- orthorhombic SnGeSSe (Pmc2₁), (001) in-plane biaxial strain of +1%: rev-vdW-DF2 volume 24.5 Å³ per atom
- tetragonal Pb₃S₂Se (I4/mmm), Cl substitutional on S, 1/10 substitution: r²SCAN substitution energy -0.16 eV
- monoclinic AlWO₄ (C2/m), gap: HSE06, wavelength: 589, thickness: 500: r2SCAN with spin-orbit coupling, by independent particles and with the shift to HSE06's gap spread of the onset of absorption between polarisations with spin-orbit coupling 1.43 eV, absorption coefficient at 589 nm with spin-orbit coupling 0.00 per μm, limiting solar efficiency of a film 500 nm thick with spin-orbit coupling 11.8 %, electronic permittivity by independent particles with spin-orbit coupling 5.36
- ilmenite-type MgGeO3 (R-3), at 4 GPa: DFT-LDA mean electron mass 0.36 electron masses
- NaI (Fm-3m): PBEsol+D3 volume 31.4 Å³ per atom [expt.: volume = 33.90 Å³/atom (diffraction)]
- trigonal HfZrCN (P3m1): GGA-PBEsol (remark: without LO-TO splitting) top optical phonon 699 cm⁻¹
- tetragonal YC₂ (I4/mmm): linear response in PBEsol electron-phonon coupling λ 0.54
- zinc-blende InP (F4̄3m): MS2 computed band gap 1.01 eV [expt.: band gap = 1.35 eV (sphalerite, at Γ)]